DFT results

La2Al2Pb3Ge (P3m1), -1.6% uniaxial strain along [11-20] by HSE -> average DOS within approximately ±0.2 eV of the Fermi level 0.418 states/eV per atom, strain energy 1.260 meV per atom, uniaxial normal stress (compression negative) -0.611 GPa
ZrIrGa5 (P4/mmm), +2% biaxial strain parallel to (001) by r²SCAN -> average DOS within approximately ±0.2 eV of the Fermi level 0.379 states/eV per atom, half-trace of the in-plane stress tensor (compression negative) 3.477 GPa
Gd2La2ON3 (Pm) by LDA+U -> average DOS within approximately ±0.2 eV of the Fermi level 0.184 states/eV per atom, near-EF spin polarization 3.57 %, maximum site-projected spin moment 6.889 μ_B
PuPt2Si2 (P4/nmm), +1.5% biaxial strain parallel to (001) by GGA-PBEsol (remark: not the ground state) -> average DOS within approximately ±0.2 eV of the Fermi level 2.232 states/eV per atom, near-EF spin polarization 79.89 %, maximum site-projected spin moment 4.948 μ_B, strain energy 4.006 meV per atom, half-trace of the in-plane stress tensor (compression negative) 2.458 GPa
RuNiCuGa (F-43m) by rVV10 -> average DOS within approximately ±0.2 eV of the Fermi level 1.098 states/eV per atom, average electron speed at the Fermi level 2.620 10⁵ m/s, G_Hill 56.34 GPa, E_Hill 152.8 GPa, C11 207.9 GPa, C12 161.6 GPa
CoIn8 (P-62m), +1.5% biaxial strain in the (0001) plane by GGA-PBEsol -> average DOS within approximately ±0.2 eV of the Fermi level 0.443 states/eV per atom, half-trace of the in-plane stress tensor (compression negative) 1.028 GPa
In4SnTe5 (I4/mmm), (100) surface plane, d_slab = 8.8 Å by r²SCAN -> average DOS within approximately ±0.2 eV of the Fermi level 0.413 states/eV per atom
D03 Fe3Si by optB86b-vdW -> average DOS within approximately ±0.2 eV of the Fermi level 0.887 states/eV per atom, average electron speed at the Fermi level 2.178 10⁵ m/s, near-EF spin polarization 5.77 %, G_Hill 103.3 GPa, E_Hill 267.9 GPa, C11 298.7 GPa [expt.: shear modulus = 88 GPa (experimental value quoted from Rausch and Kayser), Young's modulus = 228 GPa (experimental value quoted from Rausch and Kayser), C11 = 232 GPa (single crystal, 293 K, ultrasonic)]
Hf2SnSe5Te (Cm) by DFT-LDA -> average DOS within approximately ±0.2 eV of the Fermi level 0.196 states/eV per atom
Zr2NiPb (P21/m) by vdW-DF-C09 -> average DOS within approximately ±0.2 eV of the Fermi level 1.029 states/eV per atom
TiCu2Al (Fm-3m), +2% biaxial strain in the (110) plane by GGA-PBEsol -> average DOS within approximately ±0.2 eV of the Fermi level 0.436 states/eV per atom, average electron speed at the Fermi level 4.838 10⁵ m/s, strain energy 9.085 meV per atom, half-trace of the in-plane stress tensor (compression negative) 5.315 GPa
CoCuInBi (Pmc21), (010) surface plane, d_slab = 16.4 Å by GGA-PBEsol -> average DOS within approximately ±0.2 eV of the Fermi level 0.803 states/eV per atom